Formula	Symmetry	Functional	Result	measured
AgCuF$_4$	C2/c, No. 15	HSE	calculated least direct gap 1.28 eV; calculated band gap with spin-orbit coupling 1.17 eV	-
NbI$_4$	Cmc2$_1$, No. 36	r2SCAN+rVV10	calculated least direct gap 0.59 eV	-
chalcopyrite AgGaS$_2$	-	BEEF-vdW	calculated least direct gap 1.04 eV	band gap 2.64 eV (chalcopyrite)
PbSn$_2$S$_6$	P$\bar{3}$1m, No. 162	HSE06+D3	calculated least direct gap 1.56 eV; density 5.30 g/cm³	-
MoS2	P-6m2	HSE06+D3	calculated least direct gap 2.35 eV; calculated band gap with spin-orbit coupling 1.73 eV; density 4.85 g/cm³; energy above competing phases 43 meV/atom	MoS2 (molybdenite, P63/mmc): density 4.92 g/cm³
SnGe7	P-43m	GW (G0W0 from HSE06)	calculated least direct gap 0.20 eV; quasiparticle weight at valence top 0.77; quasiparticle weight at conduction bottom 0.77	SnGe7 (alloy, Fd-3m): band gap 0.49 eV (film, 4 K, photoluminescence peak)
CaB$_2$S$_4$	Cc, No. 9	HSE	calculated least direct gap 3.84 eV; calculated band gap with spin-orbit coupling 3.55 eV	-
Li$_4$P$_2$O$_7$	P$\bar{1}$, No. 2	GW (G0W0 from r2SCAN)	calculated least direct gap 9.65 eV; quasiparticle weight at valence top 0.82; quasiparticle weight at conduction bottom 0.88	-